First-principles data

Formula, Symmetry, Method, Theoretical band gap [eV], measured
Lu1 O9 Sc2 Y3, "P3m1, trigonal", DD-PBE0, 5.32, -
CsRb2ScCl6, P21/c, HSE06 hybrid DFT, 5.67, -
Hg1 K2 P2 Rb2, "R-3m, rhombohedral", HSE06 hybrid DFT, 1.51, -
Br1 Cl1 I1, "P1, triclinic", r²SCAN+rVV10, 1.85, -
Ca1 O4 Y2, "Cmcm, orthorhombic", HSE06 hybrid DFT, 4.72, -
TiV15O24, P1, r²SCAN+U, 0.30, -
MgZn3S4, P3m1, vdW-DF-cx, 2.49, "Zn0.75Mg0.25S (alloy, P63mc): band gap 3.95 eV (film, 300 K, optical transmission)"
Ag1 Co1 Ir1, "I4mm, tetragonal", DFT-LDA, 0.00, -